Calculated properties

osmium monosilicide (OsSi) [P213, No. 198] (keeping the CoSi lattice) was studied in PBEsol, where its computed E_gap equals 0.3 eV. Experiment gives unstrained OsSi (cubic, P213) a band gap of 0.34 eV. Within HSE06, GaPN2 [Cc] is found to have a computed E_gap of 3.0 eV. LiMg6GaO8 [Fm-3m, No. 225] was studied in HSE06, where its computed E_gap equals 6.3 eV. ordered K0.4Na0.6AuH3 [I4/mmm, No. 139] was studied in HSE06, where its computed E_gap equals 1.3 eV. Within HSE06@PBE, magnesium metasilicate (MgSiO3) [R-3c, No. 167] is found to have a computed E_gap of 5.6 eV. As measured, MgSiO3 (enstatite, Pbca) has a band gap of 8.8 eV (300 K, normal-incidence specular reflectance). Within revPBE, zinc-blende boron arsenide is found to have a computed E_gap of 1.2 eV. In experiments on it, the band gap is 1.81 eV (cubic). Within HSEsol, cubic cadmium fluoride (keeping the HgF2 lattice) is found to have a computed E_gap of 4.7 eV. In the lab, unstrained CdF2 (Fm-3m) shows a band gap of 7.8 eV (an indirect gap, at an unstated temperature). Within HSE06@PBE, ordered Mg0.75Cd0.25O [Pm-3m, No. 221] (under biaxial strain of -2% in the (001) plane) is found to have a computed E_gap of 2.6 eV. Pb2(CO3)I2 [P4/mbm, No. 127] was studied in HSE06, where its computed E_gap equals 2.9 eV. Within HSEsol, hexagonal zinc telluride [P63mc, No. 186] is found to have a computed E_gap of 2.3 eV. When ZnTe (P63mc) is measured, the band gap is 2.3 eV (nanostructure, micro-photoluminescence of single nanowires at room temperature). Mo5Si3 [P63/mcm] was studied in PBE, where its computed E_gap equals 0.0 eV. In experiments on Mo5Si3 (I4/mcm), the band gap is 0 eV (metallic, no gap). CoMn3O8 [Pm] was studied in r²SCAN+U, where its computed E_gap equals 0.9 eV.